Simulation summary

V3C2 in Cmcm by DFT-r2SCAN => mean imaginary part of the interband dielectric function from 800 to 2500 nm 43
Cs2GeS4 in C2/m by r2SCAN+rVV10 => elastic stiffness constant C46 -0.6 GPa
ZrNi6Si4 in P-6m2 by DFT-r2SCAN => real part of the dielectric function at 633 nm 4.6, imaginary part of the dielectric function at 633 nm 19
CsRbHOCl in P1, (001) plane strained biaxially by -0.75% by DFT-r2SCAN => strain energy per atom 0.348 meV atom⁻¹, average in-plane stress (tensile positive) -0.268 GPa
P63/mmc BN(0001) on P21/c As2Se3(010) by r2SCAN+rVV10 => work of separation 0.293 J/m^2, minimum distance across the interface d_min 3.21 Å, interfacial dipole -0.228 eV
BiRu2O6 in P-31m by DFT-r2SCAN => average Bi Bader charge 2.11 e, average Ru Bader charge 1.98 e, average O Bader charge -1.01 e
Ag4Au2Bi3 in C2/m by DFT-r2SCAN => R at λ = 450 nm 65 %, R at λ = 550 nm 66 %, R at λ = 633 nm 67 %, R at λ = 650 nm 68 %
Cr23C6-type Co20Al3B6, at a temperature of 300 K by DFT-r2SCAN (remark: metallic, and in good metals electrons carry most of the heat; the lattice part leaves out scattering by electrons, so may be too high) => carrier thermal conductivity LσT at 300 K calculated with PBEsol 11 W/(m·K), phonon thermal conductivity 9.1 W/(m·K), lattice thermal conductivity κ_l in the absence of isotopic disorder 9.1 W/(m·K), phonon thermal conductivity for a grain size of 100 nm 6.0 W/(m·K), lattice thermal diffusivity 2.5 mm²/s, isochoric volumetric heat capacity 3.59 MJ/(m³ K), anharmonic linewidth/frequency (heat-capacity-weighted, %) 0.91
wurtz-stannite Li2CdSiS4 by DFT-r2SCAN (remark: signs depend on the cell's orientation) => ionic part of the EO coefficient r33 0.01 pm/V, ionic part of the EO coefficient r51 0.27 pm/V, ionic part of the EO coefficient r23 0.23 pm/V, ionic part of the EO coefficient r13 0.14 pm/V, ionic part of the EO coefficient r42 -0.07 pm/V
Ca5Zn3 in I4/mcm by DFT-r2SCAN => logarithmic derivative of the magnetic moment with respect to volume -0.80, bulk modulus 29.1 GPa
CaZn3Se3Te in R3m by DFT-HSE06 => V/N 27.5 Å³/atom
ordered Sn0.2Ge0.8Se in C2/m by DFT-HSE06 => calculated VBM–CBM gap 0.00 eV
Ti in Fm-3m by DFT-r2SCAN => V/N 17.4 Å³/atom; vs observed: Ti (P63/mmc): volume 17.66 Å³/atom (diffraction)
Ag6SiO4(SeO4) in I41/amd, electrons by r2SCAN + spin-orbit coupling (remark: The undoped crystal's own electrons and holes change the coefficient by 10 μV/K or more up to 10¹⁹ per cm³ at 300 K, up to 10²⁰ at 600 K and up to 10²⁰ at 900 K, and the second set's often at heavier doping and lower temperature too. Those values hang on the gap, and on giving electrons and holes the same relaxation time. r2SCAN can close a real gap. HSE06 gives these bands a gap of 0.81 eV) => (PF/τ)_max (300 K) 2.8 ×10¹⁰ W/(m K² s), (PF/τ)_max (600 K) 8.2 ×10¹⁰ W/(m K² s), (PF/τ)_max (900 K) 15 ×10¹⁰ W/(m K² s)
La2Zn3GaAl4 in P-4m2 by DFT-r2SCAN => V_zz(La) 5.08 ×10²¹ V/m², EFG asymmetry (La) 0.53, abs(C_Q) for La 25.3 MHz, position of the highest-frequency peak in the lanthanum NQR spectrum 5.26 MHz, V_zz(Ga) -5.77 ×10²¹ V/m², EFG asymmetry (Ga) 0.00
monolayer WSSe (Se side down)/Ir(110) interface by r2SCAN+rVV10 => energy per unit area to separate the interface into unrelaxed slabs 1.70 J/m^2, interfacial separation d_int 2.32 Å, contact work function 4.85 eV
P42/nmc Zn3P2(001) on I4mm Pb2ZrTiO6(110) [perovskite (100)] by r2SCAN+rVV10 with HSE06 band edges => ΔE_v (Zn3P2 relative to Pb2ZrTiO6) 3.01 eV
BaRhIr2Ga4 in R-3m by DFT-r2SCAN => reflectance trough wavelength 650 nm, reflectivity at the dip 47 %
SmPO4 in P2_1/c by r2SCANh (remark: 4f levels left out) => calculated VBM–CBM gap 7.38 eV
Os3As2 in P-3m1, shear strain of +3% between the [0001] and [11-20] directions by DFT-HSE06 => frequency of the lowest Γ-point optical mode (negative values denote imaginary frequencies) 82.52 1/cm
La7Sn3 in C2/m by DFT-r2SCAN => ε_2^inter(3 eV) 13, ε_2^inter(5 eV) 7.4
Fe5CoPd2Ni2 in P4/mmm, -2% biaxial strain in the (001) plane by DFT-PBEsol => a-axis length 2.546 Å, cell length c 17.95 Å, calculated density 9.541 g/cm³, average nearest-neighbor distance 2.494 Å, minimum first-shell distance around Fe 2.458 Å, distance from Fe to its farthest first-shell neighbor 2.650 Å
lithium formate monohydrate (CH3LiO3) by DFT-r2SCAN => index of refraction for a-polarized light 1.509, refractive index for light polarized along the b axis 1.378, refractive index for polarisation parallel to the c-axis 1.537
MnRu2Zn in P4/mmm by DFT-r2SCAN => abs(C_Q) for Ru 16.2 MHz, position of the highest-frequency peak in the ruthenium NQR spectrum 4.85 MHz, V_zz(Zn) 0.09 ×10²¹ V/m², EFG asymmetry (Zn) 0.00, abs(C_Q) for Zn 0.258 MHz, position of the highest-frequency peak in the zinc NQR spectrum 0.077 MHz